DFT results

With r²SCAN, harmonic, at constant volume, we obtain for Ga₂BeO₄ [I4̄2d] a r²SCAN-calculated harmonic lattice heat capacity Cv at 298 K of 116.9 J/(mol K).

With a learned potential, quasi-harmonic to first order, at constant pressure, without any electrons' part, on a structure that the potential relaxed and DFT didn't, we obtain for Al₂O₃ [C2/m] a constant-pressure heat capacity at 300 K from a machine-learning potential of 79.0 J/(mol K). Experiment gives Al2O3 (α (sapphire), R-3c) a heat capacity of 77 J/(mol K) (single crystal).

With r2SCAN, we obtain for Al₆AgTi [P6̄m2] an energy above the hull (EAH) of 114 meV per atom, a cohesive energy of 3.76 eV/atom, a N(EF) of 0.38 per eV per atom, a Sommerfeld parameter γ from the bare DOS at EF of 7.28 mJ/(mol K²) and a mass density of 4.06 g cm⁻³.

Calculations on SbBO4 [I41/amd] with r2SCAN yield a molar heat capacity at constant volume at 50 K of 5.4 J/(mol K), a molar heat capacity at constant volume at 100 K of 25.2 J/(mol K), a molar heat capacity at constant volume at 200 K of 63.0 J/(mol K), a molar heat capacity at constant volume at 298 K of 90.0 J/(mol K), a molar heat capacity at constant volume at 600 K of 127.8 J/(mol K) and a molar heat capacity at constant volume at 1000 K of 141.0 J/(mol K).

Calculations on Ba2CaSbO6 [R-3] with r2SCAN yield an energy above the hull (EAH) of 31 meV per atom, a cohesive energy of 5.12 eV/atom, a N(EF) of 0.54 per eV per atom, a Sommerfeld parameter γ from the bare DOS at EF of 12.8 mJ/(mol K²), a mass density of 5.78 g cm⁻³ and a formation enthalpy with spin-orbit coupling of -2.541 eV/atom.

Calculations on CaLa2Si2 [P4/mbm] with r2SCAN yield an energy above the hull (EAH) of 0.0 meV per atom, a cohesive energy of 4.61 eV/atom, a N(EF) of 0.34 per eV per atom, a Sommerfeld parameter γ from the bare DOS at EF of 4.00 mJ/(mol K²) and a mass density of 4.48 g cm⁻³.

Calculations on Zn₄Y₃Sr [P4/mmm] with r2SCAN yield an energy above the hull (EAH) of 68 meV per atom, a cohesive energy of 2.80 eV/atom, a N(EF) of 0.75 per eV per atom, a Sommerfeld parameter γ from the bare DOS at EF of 14.08 mJ/(mol K²) and a mass density of 5.33 g cm⁻³.

Calculations on Ga₅AgSe₈ [P4̄2m] with r²SCAN+rVV10 yield a molar heat capacity at constant volume at 50 K of 122 J/(mol K), a molar heat capacity at constant volume at 100 K of 231 J/(mol K), a molar heat capacity at constant volume at 200 K of 309 J/(mol K), a molar heat capacity at constant volume at 298 K of 330 J/(mol K), a molar heat capacity at constant volume at 600 K of 344 J/(mol K) and a molar heat capacity at constant volume at 1000 K of 347 J/(mol K).

Calculations on the (001) surface of Ti4O5 [I4/m] (6.2 Å film) with PBEsol+DMFT yield a coefficient of the T-linear term in the electronic heat capacity of 20.682 mJ/(mol K²).

With PBEsol+DMFT, we obtain for AlCuV [P4/nmm] a coefficient of the T-linear term in the electronic heat capacity of 4.890 mJ/(mol K²).

With PBEsol+DMFT, we obtain for MoMnFeZn [F-43m] a coefficient of the T-linear term in the electronic heat capacity of 32.060 mJ/(mol K²).

Calculations on Ru₂NbSc [P4/mmm] with r2SCAN yield an energy above the hull (EAH) of 25 meV per atom, a cohesive energy of 6.33 eV/atom, a N(EF) of 0.25 per eV per atom, a Sommerfeld parameter γ from the bare DOS at EF of 2.36 mJ/(mol K²) and a mass density of 8.86 g cm⁻³.

With r2SCAN, we obtain for Ni₄MgLa [F4̄3m] an energy above the hull (EAH) of 0.0 meV per atom, a cohesive energy of 4.28 eV/atom, a N(EF) of 0.63 per eV per atom, a Sommerfeld parameter γ from the bare DOS at EF of 8.94 mJ/(mol K²) and a mass density of 7.45 g cm⁻³. Measurements on Ni4MgLa (F-43m) find a Sommerfeld coefficient of 19.02 mJ/(mol K²) (with a slight excess of Mg, by thermal relaxation calorimetry, on a single crystal).

With PBEsol+DMFT, we obtain for TlV₅ [Cmmm] a coefficient of the T-linear term in the electronic heat capacity of 13.296 mJ/(mol K²).

Calculations on ZrHfSi [Fmmm] with r2SCAN yield an energy above the hull (EAH) of 3 meV per atom, a cohesive energy of 6.38 eV/atom, a N(EF) of 0.43 per eV per atom, a Sommerfeld parameter γ from the bare DOS at EF of 3.03 mJ/(mol K²), a mass density of 8.70 g cm⁻³ and a formation enthalpy with spin-orbit coupling of -0.805 eV/atom.

With r2SCAN, we obtain for Pt2Au3 [R-3m] an energy above the hull (EAH) of 16 meV per atom, a cohesive energy of 4.31 eV/atom, a N(EF) of 0.43 per eV per atom, a Sommerfeld parameter γ from the bare DOS at EF of 5.10 mJ/(mol K²), a mass density of 19.73 g cm⁻³ and a formation enthalpy with spin-orbit coupling of 0.011 eV/atom.

With r2SCAN, we obtain for Sr2Ca6PtAg [Fm-3m] an energy above the hull (EAH) of 37 meV per atom, a cohesive energy of 2.76 eV/atom, a N(EF) of 0.61 per eV per atom, a Sommerfeld parameter γ from the bare DOS at EF of 14.5 mJ/(mol K²), a mass density of 3.01 g cm⁻³ and a formation enthalpy with spin-orbit coupling of -0.284 eV/atom.

With PBEsol+DMFT, we obtain for V₄SiC₂S [P6̄m2] (lattice fixed to that of Ti₄SiC₂S) a coefficient of the T-linear term in the electronic heat capacity of 19.144 mJ/(mol K²).

Calculations on Ba2HfReN5 [I4/mmm] with PET-MAD, harmonic, at constant volume, on a structure that the potential relaxed and DFT didn't yield a lattice specific heat Cv at 298 K (harmonic phonons, ML potential) of 178.2 J/(mol K).

With r2SCAN, we obtain for Be₃ZnO₄ [I4̄2m] a vibrational entropy at 50 K of 2.4 J/(mol K), a vibrational entropy at 100 K of 12.0 J/(mol K), a vibrational entropy at 200 K of 44.8 J/(mol K), a vibrational entropy at 298 K of 84.0 J/(mol K), a vibrational entropy at 600 K of 187.2 J/(mol K) and a vibrational entropy at 1000 K of 280.0 J/(mol K).

Calculations on AuMg₃Ba [Pm3̄m] with r2SCAN yield an energy above the hull (EAH) of 61 meV per atom, a cohesive energy of 2.45 eV/atom, a N(EF) of 0.27 per eV per atom, a Sommerfeld parameter γ from the bare DOS at EF of 3.20 mJ/(mol K²), a mass density of 4.72 g cm⁻³ and a formation enthalpy with spin-orbit coupling of -0.348 eV/atom.

With r2SCAN, we obtain for Rh₂LaAsP [P4/nmm] an energy above the hull (EAH) of 116 meV per atom, a cohesive energy of 5.34 eV/atom, a N(EF) of 0.55 per eV per atom, a Sommerfeld parameter γ from the bare DOS at EF of 6.50 mJ/(mol K²) and a mass density of 8.43 g cm⁻³.

Calculations on YbMnO4 [I41/amd] with r²SCAN+U yield an energy above the hull (EAH) of 182 meV per atom, a N(EF) of 0.26 per eV per atom, a Sommerfeld parameter γ from the bare DOS at EF of 3.72 mJ/(mol K²), a mass density of 6.39 g cm⁻³ and a formation enthalpy with spin-orbit coupling of -2.312 eV/atom.

Calculations on TaSrO₃ [P4/mbm] with r2SCAN yield an energy above the hull (EAH) of 72 meV per atom, a cohesive energy of 6.78 eV/atom, a N(EF) of 0.24 per eV per atom, a Sommerfeld parameter γ from the bare DOS at EF of 2.80 mJ/(mol K²), a mass density of 8.05 g cm⁻³ and a formation enthalpy with spin-orbit coupling of -3.123 eV/atom.

Calculations on Ga7Ge2 [P-1] with PET-MAD, harmonic, at constant volume, on a structure that the potential relaxed and DFT didn't yield a lattice specific heat Cv at 298 K (harmonic phonons, ML potential) of 214.2 J/(mol K).

With r2SCAN, we obtain for CuNi₃Nb₂ [P6₃/mmc] an energy above the hull (EAH) of 69 meV per atom, a cohesive energy of 5.25 eV/atom, a N(EF) of 0.73 per eV per atom, a Sommerfeld parameter γ from the bare DOS at EF of 10.38 mJ/(mol K²) and a mass density of 9.07 g cm⁻³.

Calculations on RuY₂ [I4/mcm] with r²SCAN, harmonic, at constant volume yield a r²SCAN-calculated harmonic lattice heat capacity Cv at 298 K of 72.6 J/(mol K).

With r2SCAN, we obtain for Sc2NiRhIn4 [Amm2] an energy above the hull (EAH) of 39 meV per atom, a cohesive energy of 4.00 eV/atom, a N(EF) of 0.54 per eV per atom, a Sommerfeld parameter γ from the bare DOS at EF of 10.24 mJ/(mol K²) and a mass density of 7.53 g cm⁻³.

With r2SCAN, we obtain for GaRhNb₆ [Pm3̄] an energy above the hull (EAH) of 17 meV per atom, a cohesive energy of 6.15 eV/atom, a N(EF) of 1.08 per eV per atom, a Sommerfeld parameter γ from the bare DOS at EF of 20.32 mJ/(mol K²) and a mass density of 8.86 g cm⁻³.

Calculations on Ca5Bi3O12 [P-62m] with r2SCAN yield an energy above the hull (EAH) of 7 meV per atom, a cohesive energy of 4.76 eV/atom, a N(EF) of 0.14 per eV per atom, a Sommerfeld parameter γ from the bare DOS at EF of 6.4 mJ/(mol K²), a mass density of 6.12 g cm⁻³ and a formation enthalpy with spin-orbit coupling of -2.121 eV/atom.

With r²SCAN+rVV10, we obtain for NpTe₃ [Cmcm] an energy above the hull (EAH) of 0.0 meV per atom, a cohesive energy of 4.07 eV/atom, a N(EF) of 0.28 per eV per atom, a Sommerfeld parameter γ from the bare DOS at EF of 2.64 mJ/(mol K²), a mass density of 8.34 g cm⁻³ and a formation enthalpy with spin-orbit coupling of -0.908 eV/atom.

Calculations on AlCu₂Mg₆ [Immm] with r2SCAN yield an energy above the hull (EAH) of 82 meV per atom, a cohesive energy of 2.45 eV/atom, a N(EF) of 0.31 per eV per atom, a Sommerfeld parameter γ from the bare DOS at EF of 6.57 mJ/(mol K²) and a mass density of 2.91 g cm⁻³.